Simulation summary

r2SCAN+rVV10 run on FeGe2 (I4/mcm) finished: density of states within about 0.4 eV of the Fermi level = 0.404 states/eV per atom, spin polarisation near the Fermi level = -5.20 %, largest spin moment on one atom = 1.994 μB; vs measured: ordered moment = 1.2 μB (tetragonal Al2Cu type, for Fe)
r2SCAN with HSE06 band edges run on Rb3PdH5 (P4/mbm, #127), rubidium interstitial, in equilibrium with the competing phases the host would decompose into (remark: further charges may be stable) finished: formation energy with Fermi level at valence band top (charge +1) = -1.42 eV
r2SCAN, from the optical spectrum run on MnPtAs (F-43m, #216) finished: plasma energy of the free electrons = 4.65 eV
r2SCAN+rVV10 with HSE06 band edges run on Ba2TiS4 (P21/m, #11), sulfur vacancy, Wyckoff 4f, x = -0.01, y = 0.01, z = 0.72 (remark: further charges may be stable) finished: unpaired electrons (charge +2) = 0.00, unpaired electrons (charge +1) = 1, unpaired electrons (charge 0) = 0.00
PET-MAD-S 1.6 (machine-learned potential) run on NbRh7 (Fm-3m, #225) finished: volume = 14.1 Å³ per atom
r²SCAN run on RbCu2VS4 (Ama2, #40) finished: formation energy = -0.99 eV per atom
r²SCAN run on Y4Ni3Al16 (P4/mmm, #123) finished: interband ε2 (0.5 eV) = 43, interband ε2 (0.75 eV) = 47, interband ε2 (1 eV) = 36, interband ε2 (1.25 eV) = 24, interband ε2 (1.5 eV) = 27, interband ε2 (2 eV) = 25
r²SCAN run on HfNi4Au (F-43m, #216) finished: density of states within about 0.2 eV of the Fermi level = 0.597 states/eV per atom, Drude plasma energy (mean over directions) = 3.645 eV, resistivity times mean free path, ρλ (mean over directions) = 12.54 10⁻¹⁶ Ω m²